First-principles data

Q: What does r²SCAN give for ordered Ge₀.₀₆₂₅Si₀.₉₃₇₅ (P1)?
A: The G-modulus is 68.0 GPa, the Young modulus is 165 GPa, the Poisson ratio is 0.21, the theoretical density is 2.52 g/cm3, the bulk modulus of elasticity is 95.4 GPa and the universal anisotropy index A^U is 0.23.

Task: estimate the r²SCAN result for Y₂NiS (Cmcm).
Answer: G-modulus 44 GPa and Young modulus 114 GPa

Task: estimate the r²SCAN result for orthorhombic CaTiO3 (Pnma).
Answer: G-modulus 113 GPa and Young modulus 283 GPa
In experiments on it, the shear modulus is 106 GPa (ultrasonic interferometry).

Task: estimate the r²SCAN result for Ti₄Rh₇Si₆ (Im-3m).
Answer: G-modulus 99.1 GPa, Young modulus 256 GPa, Poisson ratio 0.29, theoretical density 7.46 g/cm3, bulk modulus of elasticity 208 GPa and universal anisotropy index A^U 0.01

Task: estimate the r²SCAN result for AgInF₄ (P2₁/c).
Answer: G-modulus 18.3 GPa, Young modulus 49.1 GPa, Poisson ratio 0.34, theoretical density 5.65 g/cm3, bulk modulus of elasticity 44.0 GPa and universal anisotropy index A^U 2.5

Q: What does r²SCAN give for cesium tetrafluoroaluminate (P-62m)?
A: The G-modulus is 24.3 GPa, the Young modulus is 60.4 GPa, the Poisson ratio is 0.24, the theoretical density is 4.07 g/cm3, the bulk modulus of elasticity is 36.3 GPa and the universal anisotropy index A^U is 0.85.

Q: What does r²SCAN give for ZnSc₂GeO₆ (R3)?
A: The G-modulus is 70.8 GPa, the Young modulus is 184 GPa, the Poisson ratio is 0.30, the theoretical density is 4.99 g/cm3, the bulk modulus of elasticity is 147 GPa and the universal anisotropy index A^U is 0.56.

Task: estimate the r²SCAN result for W₄Cr₃ (P6/mmm).
Answer: G-modulus 109 GPa, Young modulus 293 GPa, Poisson ratio 0.34, theoretical density 15 g/cm3, bulk modulus of elasticity 305 GPa and universal anisotropy index A^U 0.35

Task: estimate the r2SCAN+U result for WOF₃ (P2₁2₁2₁).
Answer: G-modulus 26.8 GPa, Young modulus 64.7 GPa, Poisson ratio 0.21, theoretical density 6.52 g/cm3, bulk modulus of elasticity 33.7 GPa and universal anisotropy index A^U 0.99

Q: What does r²SCAN give for Zr₄TaRu₅ (P4/mmm)?
A: The G-modulus is 82.3 GPa, the Young modulus is 218 GPa, the Poisson ratio is 0.32, the theoretical density is 10.3 g/cm3, the bulk modulus of elasticity is 205 GPa and the universal anisotropy index A^U is 0.15.

Q: What does r2SCAN+rVV10 give for ZnSb₂ (P4₃2₁2)?
A: The G-modulus is 30 GPa and the Young modulus is 74 GPa.

Q: What does r²SCAN give for Gd₃Si₂S₈Br (C2/c)?
A: The G-modulus is 18.4 GPa, the Young modulus is 49.8 GPa, the Poisson ratio is 0.35, the theoretical density is 4.55 g/cm3, the bulk modulus of elasticity is 53.9 GPa and the universal anisotropy index A^U is 2.3.
Experiment gives it a density of 4.632 g/cm³ (single crystal, calculated from X-ray cell).

Task: estimate the GGA-PBEsol result for ZrBeSi (P63/mmc).
Answer: G-modulus 122 GPa and Young modulus 288 GPa

Task: estimate the r²SCAN result for GaSnSbO6 (P-31c).
Answer: G-modulus 109 GPa, Young modulus 278 GPa, Poisson ratio 0.28, theoretical density 6.80 g/cm3, bulk modulus of elasticity 207 GPa and universal anisotropy index A^U 0.21

Q: What does r2SCAN+rVV10 give for Ba₅Ga₂Se₈ (Cmce)?
A: The G-modulus is 20.7 GPa, the Young modulus is 52.3 GPa, the Poisson ratio is 0.26, the theoretical density is 5.40 g/cm3, the bulk modulus of elasticity is 36.8 GPa and the universal anisotropy index A^U is 0.17.

Task: estimate the r²SCAN result for CaMn₂F₆ (P-31m).
Answer: G-modulus 28 GPa and Young modulus 74 GPa

Q: What does r2SCAN+U give for inverse spinel nickel manganite (Imma)?
A: The G-modulus is 56.9 GPa, the Young modulus is 154 GPa, the Poisson ratio is 0.35, the theoretical density is 5.21 g/cm3, the bulk modulus of elasticity is 175 GPa and the universal anisotropy index A^U is 0.91.
Experimentally, NiMn2O4 (Fd-3m) has a bulk modulus of 206 GPa.

Task: estimate the r2SCAN+rVV10 result for Cs8Au3Br4 (C2/m).
Answer: G-modulus 4.4 GPa, Young modulus 11.6 GPa, Poisson ratio 0.32, theoretical density 4.38 g/cm3, bulk modulus of elasticity 10.8 GPa and universal anisotropy index A^U 4.7

Q: What does r²SCAN give for ZrIr (Cmcm)?
A: The G-modulus is 69 GPa and the Young modulus is 186 GPa.

Task: estimate the r2SCAN+rVV10 result for AgZnInSe3 (C2221).
Answer: G-modulus 17 GPa and Young modulus 46 GPa

Task: estimate the r²SCAN result for CuAu₄Zn₅ (P4/mmm).
Answer: G-modulus 23.8 GPa, Young modulus 67.5 GPa, Poisson ratio 0.42, theoretical density 13 g/cm3, bulk modulus of elasticity 135 GPa and universal anisotropy index A^U 14

Task: estimate the r2SCAN+U+rVV10 result for Co(AsF₃)₂(AsF₆)₂ (P2₁/c).
Answer: G-modulus 12.0 GPa, Young modulus 30.1 GPa, Poisson ratio 0.26, theoretical density 3.77 g/cm3, bulk modulus of elasticity 20.0 GPa and universal anisotropy index A^U 0.55

Task: estimate the r²SCAN result for Sc₈C₃NS₄ (R-3m).
Answer: G-modulus 102 GPa, Young modulus 244 GPa, Poisson ratio 0.20, theoretical density 3.73 g/cm3, bulk modulus of elasticity 137 GPa and universal anisotropy index A^U 0.03

Task: estimate the r²SCAN result for Na2ZnGa3F12 (P-1).
Answer: G-modulus 34 GPa and Young modulus 87 GPa

Q: What does r2SCAN+rVV10 give for ordered Sr₀.₅Ca₀.₅SnAs (P4mm)?
A: The G-modulus is 26.5 GPa, the Young modulus is 66.7 GPa, the Poisson ratio is 0.26, the theoretical density is 5.04 g/cm3, the bulk modulus of elasticity is 46.1 GPa and the universal anisotropy index A^U is 1.6.

Task: estimate the r2SCAN+U result for nickel sesquioxide (R-3).
Answer: G-modulus 107 GPa and Young modulus 275 GPa

Task: estimate the r²SCAN result for Mn₆FeCo₅ (Immm).
Answer: G-modulus 105 GPa and Young modulus 261 GPa

Task: estimate the r2SCAN+rVV10 result for LiAl2(OH)6Cl (P63/mcm).
Answer: G-modulus 26.2 GPa, Young modulus 67.3 GPa, Poisson ratio 0.29, theoretical density 2.08 g/cm3, bulk modulus of elasticity 48.2 GPa and universal anisotropy index A^U 4.0

Q: What does r²SCAN give for ScNiRu₂Ga₄ (R-3m)?
A: The G-modulus is 44.5 GPa, the Young modulus is 118 GPa, the Poisson ratio is 0.33, the theoretical density is 8.32 g/cm3, the bulk modulus of elasticity is 87.7 GPa and the universal anisotropy index A^U is 5.4.

Q: What does r²SCAN give for SrAsH (R3m)?
A: The G-modulus is 23.3 GPa, the Young modulus is 57.8 GPa, the Poisson ratio is 0.24, the theoretical density is 4.05 g/cm3, the bulk modulus of elasticity is 36.5 GPa and the universal anisotropy index A^U is 0.74.

Q: What does r2SCAN+rVV10 give for Hg2Si3S8 (P-4)?
A: The G-modulus is 17 GPa and the Young modulus is 46 GPa.

Q: What does r²SCAN give for Sc₅Ag₄Zn (P4/mmm)?
A: The G-modulus is 37.3 GPa, the Young modulus is 98.1 GPa, the Poisson ratio is 0.31, the theoretical density is 6.11 g/cm3, the bulk modulus of elasticity is 87.7 GPa and the universal anisotropy index A^U is 0.94.